| Crystal | Space group | System | Theory | Remark | Result | observed |
|---|---|---|---|---|---|---|
| Ba2CoO6Ru | C2/m | - | r2SCAN+U | - | pressure derivative of the band gap 3.5 meV/GPa; calculated V(dE_g/dV) -0.43 eV; calculated change in the smallest direct energy gap per unit volumetric strain -0.47 eV; log-log slope of magnetic moment versus volume 0.26; bulk modulus B 122 GPa | - |
| Ag5(PO4)Te | P4/nmm | - | r2SCAN | - | rms displacement of Ag along c at 298 K 0.133 Å; rms displacement of Ag perpendicular to c at 298 K 0.150 Å; rms displacement of P along c at 298 K 0.108 Å; rms displacement of P perpendicular to c at 298 K 0.094 Å; rms displacement of O along c at 298 K 0.127 Å; rms displacement of O perpendicular to c at 298 K 0.114 Å | - |
| AuIn7Sr2 | P4mm | - | r2SCAN | - | ΔE_f -0.49 eV atom⁻¹ | - |
| Br6GaRbZr | P-31c | - | r2SCAN+rVV10 | - | occupation n_4p per Rb atom 6.0; occupied Rb 4p band center relative to the valence band maximum -10.02 eV; occupation n_4s per Ga atom 1.9; occupied Ga 4s band center relative to the valence band maximum -2.72 eV; occupation n_4p per Ga atom 0.9; occupation n_4d per Zr atom 2.5 | - |
| Ga3LaPt4Sr2 | P-4m2 | - | r2SCAN | - | DOS at E_F with SOC 0.63 per eV per atom | - |
| GaS8Zr5 | C2/m | - | r2SCAN | - | elastic tensor component C44 28.3 GPa; elastic tensor component C55 27.1 GPa; elastic tensor component C66 34.3 GPa; elastic tensor component C15 1.5 GPa; elastic tensor component C25 1.8 GPa; elastic tensor component C35 8.3 GPa | - |
| Au2NpSi2 | I4/mmm | (101) facet, terminated by half a layer of Np, with Au beneath | r2SCAN | - | Δz of surface Np (positive away from the slab center) -0.27 Å | - |
| Cr3HfN7Ti3 | R3m | Pb_Ti (site 1 of 3), 11.1% Pb substitution | r2SCAN | doubtful: a reported test of magnetic order or of stability may not show what is said of it | net spin magnetisation per cell 20.64 μ_B; maximum atom-resolved spin moment 2.723 μ_B | - |
| F4Pd | Fdd2 | (001)-plane biaxial strain: +1.6% | r2SCAN | - | lattice constant a 9.306 Å; unit-cell edge length b 9.576 Å; c lattice constant 5.667 Å; ρ 4.798 g cm⁻³; average nearest-neighbour interatomic distance 1.887 Å; distance from palladium to the closest atom in its first coordination shell 1.843 Å | F4Pd (Fdd2): a = 9.24, b = 9.339, c = 5.828 Å (diffraction, on the paper's own axes) |
| melt-quenched amorphous Hf–La–Ta–O (22 at.% Hf, 11.2 at.% La, 1.7 at.% Ta and 65.1 at.% O) | - | - | r2SCAN+rVV10 | a learned potential made the glass | mass density 8.176 g cm⁻³; modulus of elasticity 111.529 GPa; mean number of nearest neighbours around a cation 6.452; average nearest-neighbor bond length 2.231 Å; formation energy -3.724 eV atom⁻¹ | - |
| Bi4InSe7 | P-3m1 | - | r2SCAN+rVV10 | metallic, and in good metals electrons carry most of the heat | electronic thermal conductivity at 300 K from the Wiedemann–Franz law (PBEsol+SOC) 0.90 W m-1 K-1; longitudinal sound velocity v_L 2.64 km s⁻¹; shear wave velocity 1.37 km s⁻¹; mean sound speed 1.54 km s⁻¹; Debye temperature T_D 150 K; theoretical minimum κ_L 0.32 W m-1 K-1 | - |
| KO4PbRh | Imma | - | r2SCAN shifted to the HSE06 gap | - | calculated absorption edge offset above E_g 0.06 eV; photon energy at which the direct absorption coefficient reaches 10 μm⁻¹ 1.82 eV; direct absorption coefficient at 589 nm 44 per μm; photovoltaic efficiency limit of a 0.5 μm film from direct optical transitions 28.8 % | - |